LiNa$_7$Te [P4/nmm, tetragonal] by PBE → formation energy -0.31 eV/atom
Σ11(113) grain boundary in copper with segregated titanium by VASP (PBEsol) → work of separation 3.56 J/m², segregation energy -0.293 eV per solute, segregation energy of the least bound solute -0.293 eV, boundary expansion 0.598 Å
calcite-type gallium orthoborate, biaxially strained by +3% in the (0001) plane by PET-OMat-S (machine-learned potential) → energy relative to the unstrained cell 23.41 meV/atom, mean in-plane stress, positive in tension 12.96 GPa
Si$_3$BN$_5$ [C2/m, monoclinic] by r2SCAN → density 2.92 g/cm³, energy above competing phases 101 meV/atom, cohesive energy 6.11 eV/atom
fluorite-type PtGa2 [Fm-3m] by PBEsol → bulk modulus 129 GPa
SnLa$_2$O$_2$S$_3$ [Pnma, orthorhombic] by r2SCAN → computed band gap 2.14 eV
Cr$_5$K$_4$Se$_7$S$_3$ [Cm, monoclinic] by r2SCAN (remark: the magnetic order is undecided) → net magnetic moment 0.74 μB/atom
AuBr (gold monobromide) [P4$_2$/ncm, tetragonal] by r2SCAN+D4 → formation energy -0.13 eV/atom; vs expt.: formation enthalpy = -14 kJ/mol (powder, 298.15 K, evaluated thermochemical table)